First-principles data

compound; space group; case; measured; method; result
CuC6F5; Cmcm, no. 63; -; -; r²SCAN+D3(BJ); calculated lowest direct band-gap energy E_dir 2.969 eV
cubic barium fluoride; -; +1.6% biaxial strain parallel to (110), zero out-of-plane strain; unstrained BaF2 (Fm-3m): smallest direct gap 11.0 eV (far-UV reflectance); evGW@r²SCAN; calculated lowest direct band-gap energy E_dir 10.98 eV
Zr3GeO8; I-42m, no. 121; sheared by +2.25% between the [001] and [110] axes; -; r²SCAN+rVV10; calculated lowest direct band-gap energy E_dir 4.757 eV
CuAlI4; I-4, no. 82; -; -; DFT-HSE06; "calculated lowest direct band-gap energy E_dir 4.022 eV; VRH shear modulus G 5.10 GPa; isotropic Young's modulus in the Voigt–Reuss–Hill (VRH) scheme 11.97 GPa; elastic stiffness c11 10.91 GPa; elastic stiffness c12 -0.13 GPa; elastic stiffness c13 6.13 GPa"
Mg3ZnO4; Cmmm, no. 65; -; -; DFT-r2SCAN; calculated lowest direct band-gap energy E_dir 4.235 eV
CdSbP; C2; -; -; DFT-PBEsol; calculated lowest direct band-gap energy E_dir 0.701 eV
MgCd2HgS4; Pm, no. 6; uniaxial strain ∥ [001]: +2.4%; -; DFT-HSE06; calculated lowest direct band-gap energy E_dir 2.066 eV
silver(I) chloride(100); P42/mnm, no. 136; 10.6 Å thick film; bulk AgCl (phase not stated): smallest direct gap 5.46 eV (4.2 K, exciton peak plus binding energy, optical absorption); HSE12; calculated lowest direct band-gap energy E_dir 3.125 eV
bismuth diselenide; C2/m, no. 12; -; -; DFT (LDA); calculated lowest direct band-gap energy E_dir 0.656 eV
SrTe; F-43m; -; SrTe (Fm-3m): smallest direct gap 3.6 eV (optical spectroscopy); HLE17; calculated lowest direct band-gap energy E_dir 4.112 eV
Rb2LiBi; Cmcm, no. 63; -; -; DFT-PBEsol; calculated lowest direct band-gap energy E_dir 0.534 eV
Ga2GeS; I-42d, no. 122; -; -; HSEsol; calculated lowest direct band-gap energy E_dir 1.480 eV